Calculated properties

When face-centered cubic Pt ((001) in-plane biaxial strain of +1.2%) is calculated with EAM (force field), the cell volume per atom is 15.2 Å^3/atom. Experimentally, unstrained Pt (Fm-3m) has a volume of 15.08 Å³/atom (diffraction).
We ran PBE on monoclinic RuP₄ and found that its cell volume per atom is 15.7 Å^3/atom. In experiments on RuP4 (P-1), the volume is 15.44 Å³/atom (diffraction).
We ran PBEsol on zinc-blende CdSe (space group F-43m) and found that its cell volume per atom is 28.2 Å^3/atom. As measured, CdSe (P63mc) has a volume of 28.05 Å³/atom (diffraction).
We ran MEAM (force field) on wurtzite AlN (space group No. 186) ((0001) in-plane biaxial strain of +1%) and found that its cell volume per atom is 10.5 Å^3/atom. Experiment gives unstrained AlN (P63mc) a volume of 10.43 Å³/atom (diffraction).
When C15 YIr₂ (space group No. 227) is calculated with PBEsol, the cell volume per atom is 17.5 Å^3/atom. As measured, it has a volume of 17.75 Å³/atom (diffraction).
When BiNbS₂ (space group No. 194) is calculated with PBEsol, the cell volume per atom is 21.2 Å^3/atom.
We ran r2SCAN on Eu2ZnH4Cl2 (space group P3) and found that its cell volume per atom is 17.5 Å^3/atom.
We ran r2SCAN on Fe₃GaAs (space group No. 187) and found that its cell volume per atom is 14.0 Å^3/atom.
We ran r²SCAN+U on Ba4Fe4O9 (space group Pmmm) and found that its cell volume per atom is 15.2 Å^3/atom.
When wurtzite ZnSe (space group No. 186) is calculated with Stillinger-Weber (force field), the cell volume per atom is 22.8 Å^3/atom. Measurements on it find a volume of 22.39 Å³/atom (diffraction).
We ran PBEsol on LiRhPtAl (space group No. 216) and found that its cell volume per atom is 12.7 Å^3/atom.
We ran HSEsol on KAlS₂ (space group No. 19) and found that its cell volume per atom is 24.4 Å^3/atom.
We ran HSE06 on Li3SbS4 (space group I-42m) and found that its cell volume per atom is 21.8 Å^3/atom.
When W2CrB4 (space group Immm) is calculated with r2SCAN, the cell volume per atom is 9.3 Å^3/atom.
When KIBr₂ (space group No. 62) is calculated with r²SCAN+rVV10, the cell volume per atom is 34.0 Å^3/atom.
When ordered YI₀.₅Cl₂.₅ (space group No. 38) is calculated with r²SCAN+rVV10, the cell volume per atom is 33.4 Å^3/atom.
We ran r2SCAN on AlGeSe (space group R-3m) and found that its cell volume per atom is 25.0 Å^3/atom.
We ran r²SCAN+rVV10 on La2Mg9Sb8 (space group C2) and found that its cell volume per atom is 29.6 Å^3/atom.
When HgIF (space group No. 187) is calculated with r²SCAN+rVV10, the cell volume per atom is 26.7 Å^3/atom.
We ran r2SCAN on CaNiPF (space group No. 129) and found that its cell volume per atom is 14.8 Å^3/atom.
We ran r2SCAN on Y₃Fe₄S₈ (space group No. 5) and found that its cell volume per atom is 19.4 Å^3/atom.
When Ga₃P₂As (space group No. 119) is calculated with PBEsol, the cell volume per atom is 20.9 Å^3/atom.
We ran r²SCAN+rVV10 on BaBi₂Po₇ (space group No. 166) and found that its cell volume per atom is 38.6 Å^3/atom.
We ran r2SCAN on Rh₂TaSbO₈ (space group No. 35) and found that its cell volume per atom is 11.2 Å^3/atom.